Ru2ZrGa in P4/mmm, tetragonal was studied in r2SCAN, where its C11 equals 300 GPa, its C12 equals 171 GPa, its C13 equals 146 GPa, its C33 equals 330 GPa, its C44 equals 87.8 GPa and its C66 equals 109 GPa. Nb4FeNi in P4/mcc, tetragonal was studied in r2SCAN, where its electric field gradient V_zz at Nb equals -4.38 ×10²¹ V/m², its η_Q(Nb) equals 0.74, its absolute value of the nuclear quadrupole coupling constant of niobium equals 33.9 MHz, its highest-frequency Nb NQR line equals 5.39 MHz, its electric field gradient V_zz at Fe equals -0.32 ×10²¹ V/m² and its η_Q(Fe) equals 0.00. calcite-type FeBO3 in R-3c, rhombohedral was studied in r2SCAN+U and HSE06, where its vibrational frequency with the highest IR intensity equals 1210 1/cm, its absolute infrared intensity of the most intense band equals 3126 km/mol, its IR intensity summed over all modes equals 5613 km/mol and its highest infrared-active longitudinal optical mode frequency equals 1377 1/cm. Within r2SCAN, La6In2C in Fm-3m is found to have an a-axis length of 10.34 Å. CaPt3Al2 in P6/mmm, hexagonal was studied in r2SCAN, where its bulk modulus equals 147 GPa. Within r2SCAN with HSE06 band edges, As vacancy in MgSiAsP in Cc is found to have a charge-state transition level (−1/0) referenced to the VBM of 1.21 eV and a charge-state transition level (−1/0) under the CBM of 0.66 eV. ReRu in P-6m2, hexagonal was studied in r2SCAN, intrinsic part, bands filled at 300 K, where its r2SCAN spin Hall conductivity with spin polarization parallel to the spin current equals 230 ħ/e S/cm and its intrinsic spin Hall conductivity calculated with r²SCAN equals -410 ħ/e S/cm. EuPd2 in Fd-3m was studied in r2SCAN, where its V/N equals 19.5 Å^3/atom. NaV2O4 in Pmc21 was studied in r2SCAN+U, where its V 3d electron count per atom (filled states) equals 3.0, its occupied V 3d band center relative to the valence band maximum equals -3.31 eV, its O 2p electron count per atom (filled states) equals 5.0 and its occupied O 2p band center relative to the valence band maximum equals -4.50 eV. VMo3Se8 in P-6m2 was studied in r2SCAN+rVV10, where its shear modulus G equals 27.5 GPa, its Young's modulus (Y) equals 69.1 GPa, its Poisson's ratio ν equals 0.26, its mass density equals 6.50 g/cc and its bulk modulus B equals 35.0 GPa. Within r2SCAN, Fe3Co2Pt4Ni in Pmm2, orthorhombic is found to have a net spin moment of 1.57 Bohr magnetons per atom. LaMnF7 in P21/c was studied in r2SCAN+U, where its density of states effective mass for electrons equals 20 m₀, its N_c at 300 K equals 2.2e+21 per cm³, its energy of the next same-spin conduction band above the lowest conduction band equals 0.00 eV, its hole density-of-states effective mass equals 22 m₀, its effective valence band density of states (300 K) equals 2.5e+21 per cm³ and its spacing between the uppermost valence band and the next one of like spin equals 0.00 eV. RuB2-type OsB2 (+1% isotropic strain within the (001) plane) was studied in PET-OMat-S (machine-learned potential), where its V/N equals 9.4 Å^3/atom. Measurements on unstrained OsB2 (Pmmn) find a volume of 9.14 Å³/atom (diffraction). Within r2SCAN+rVV10 with HSE06 band edges, the Mg_In defect in AgIn2SbTe2 in Cmc21, orthorhombic (in the growth limit that most favours this defect) is found to have a defect formation energy at mid-gap of 0.46 eV. Within r2SCAN, olivine-type NaTbGeO4 is found to have a mean Bader atomic volume of sodium of 8.4 Å³, a mean Bader atomic volume of terbium of 14.5 Å³, a mean Bader atomic volume of germanium of 8.0 Å³ and a mean Bader atomic volume of oxygen of 16.7 Å³. Within Boltzmann equation in r2SCAN, Th3As4 in Pnma (remark: without scattering by electrons; metallic, and in good metals electrons carry most of the heat; the lattice part leaves out scattering by electrons, so may be too high) is found to have a lattice thermal conductivity anisotropy ratio κ_max/κ_min at 300 K (BTE, r2SCAN) of 2.07, a smallest eigenvalue of the κ_L tensor at 300 K (r2SCAN-BTE) of 1.13 W/m·K and a mean κ_lat at T = 300 K obtained by solving the phonon Boltzmann equation with r2SCAN force constants of 1.54 W/m·K. Measurements on Th3As4 (I-43d) find a thermal conductivity of 5.44 W/(m K).